Ba1 Sb2 Si1 (211) surface in No. 122; r2SCAN+rVV10; surface energy σ 0.60 J m-2
Cs1 Cu1 S3 Zr1 in No. 63, at the r²SCAN equilibrium geometry; CAM-B3LYP; calculated bandgap energy 4.19 eV; vs expt.: band gap 1.42 eV (diffuse reflectance)
Ca1 Ir2 Si1 in No. 141; r²SCAN; bulk modulus B 158 GPa
Re5 S2 Se4 Te4 in No. 156; BEEF-vdW (remark: doubtful: it includes the strain energy of another functional's geometry); formation energy 0.12 eV atom⁻¹
rutile SnO2, Al on the Sn site complexed with Zn on the Sn site; HSE06; association energy (positive = bound) for n-type limit, EF = Ec -0.71 eV
Pt3S2Se2Te2 in Cm, neutral S interstitial, 36-atom cell, from the pure elements; r2SCAN+rVV10 (remark: doubtful: it includes the strain energy of another functional's geometry); energy of formation 1.57 eV
TiMoF6 in C2/m; r2SCAN+U (remark: has imaginary modes); lowest phonon frequency ω_min (imaginary shown as negative) -59 cm⁻¹; maximum phonon frequency 673 cm⁻¹; frequency of the highest longitudinal optical (LO) mode at the Γ point 671 cm⁻¹
F6 Sn1 Sr1 in No. 148, neutral vacant Sr site, supercell of 32 atoms; DD-RSH-CAM; calculated largest Eg near the Fermi energy 8.073 eV; total magnetic moment per cell 2 Bohr magnetons; maximum atom-resolved spin moment 0.355 Bohr magnetons
α-AuO2F6, at p = 1 GPa; HSE06+D3(BJ); softest optical mode frequency at q = 0 (negative if unstable) 61.97 cm⁻¹
Hf1 O4 Zr1 in No. 7, Ga on the Hf site complexed with Y on the Zr site, ordered alloy; PBE0 (remark: Ga_Hf–Y_Zr(-4) can rearrange into a lower defect; some electrons of Ga_Hf–Y_Zr(-4) may be the host's own; the host may rearrange around Ga_Hf–Y_Zr(-4); some electrons of Ga_Hf(-3) may be the host's own; the host may rearrange around Ga_Hf(-3)); association energy (positive = bound) for Ga_Hf′′′ + Y_Zr′ ⇌ (Ga_Hf-Y_Zr)′′′′ -0.40 eV
MoSi2(110)/1L-MoS2 junction; r2SCAN+rVV10; work of adhesion W_adh for rigid separation 0.805 J m-2; interlayer distance 2.65 Å; WF of the contact 4.16 eV; ΔE_vac on adding the sheet 0.482 eV
CaH4I2O10·4H2O in No. 15; r2SCAN with spin–orbit coupling; Eg (r2SCAN+SOC) 3.15 eV
Bi2 O2 S1 in No. 58, n-type carriers; r2SCAN with spin–orbit coupling (remark: The undoped crystal's own electrons and holes change the coefficient by 10 μV/K or more up to 10¹⁸ per cm³ at 900 K, and the second set's often at heavier doping and lower temperature too. Those values hang on the gap, and on giving electrons and holes the same relaxation time. r2SCAN usually makes a gap too narrow. HSE06 gives these bands a gap of 1.25 eV); Seebeck coefficient at room temperature and a carrier concentration of 1e+18 cm⁻³ -315 μV K⁻¹; Seebeck coefficient at room temperature and a carrier concentration of 1e+19 cm⁻³ -138 μV K⁻¹; Seebeck coefficient at room temperature and a carrier concentration of 1e+20 cm⁻³ -39 μV K⁻¹
Al4 Cu3 Y2 Zn1 in No. 115; r²SCAN; shortest Cu–Al distance 2.37 Å; shortest Zn–Al distance 2.49 Å; shortest Y–Al distance 3.14 Å
Sr2La2O5 in Cmce, holes; r2SCAN with spin–orbit coupling; Seebeck coefficient at room temperature and a carrier concentration of 1e+18 cm⁻³ 646 μV K⁻¹; Seebeck coefficient at room temperature and a carrier concentration of 1e+19 cm⁻³ 448 μV K⁻¹; Seebeck coefficient at room temperature and a carrier concentration of 1e+20 cm⁻³ 255 μV K⁻¹; Seebeck coefficient at room temperature and a carrier concentration of 1e+21 cm⁻³ 106 μV K⁻¹
Ag12 Mg3 Zn1 in No. 123; r²SCAN; unscreened free-carrier plasma energy ħω_p 8.19 eV; lowest unscreened intraband plasma energy over electric-field directions 7.95 eV; energy of the lowest plasmon mode 7.29 eV; Q_LSP (−ε′/ε″) at 633 nm 9.7; percentage of solar radiation absorbed by an opaque slab 12 %; visible light transmittance of a 10 nm film 61 %